Simulation summary

DFT (r2SCAN) gives BaPdB₂O₆ [R3̄] a calculated least direct gap of 2.22 eV.
hybrid DFT (HSE06) gives Pb₂CsClF₄ [R3̄m] a calculated least direct gap of 4.59 eV.
DFT-PBE gives PbPdF4 [I4/mcm] a calculated least direct gap of 1.05 eV.
DFT (r2SCAN) gives LiB3O5 [C2221] a calculated least direct gap of 5.57 eV. Experimentally, LiB3O5 (Pna21) has a band gap of 7.75 eV (298 K, direct).
hybrid DFT (HSE06) gives KBF₄ [I4₁/amd] a calculated least direct gap of 10.32 eV.
r²SCAN+rVV10 predicts that KBe₂BO₃F₂ [R3̄c] has a calculated least direct gap of 7.07 eV. Experiment gives KBe2BO3F2 (R32) an optical gap of 8.43 eV (UV absorption edge).
hybrid DFT (HSE06) gives Ca3VN3 [P63/m] a calculated least direct gap of 2.05 eV.
hybrid DFT (HSE06) predicts that Sc₂C₃N₆ [C2/m] has a calculated least direct gap of 4.36 eV.
r²SCAN+U predicts that Co₂Ba₂O₅ [C2/c] has a calculated least direct gap of 1.85 eV.
DFT (r2SCAN) predicts that MnZrAs₂ [I4̄2d] has a calculated least direct gap of 1.51 eV.
hybrid DFT (HSE06) gives Cs2LuAlO4 [I-4] a calculated least direct gap of 5.05 eV.
DFT (r2SCAN) gives TiGeO₄ [Cmmm] a calculated least direct gap of 1.71 eV.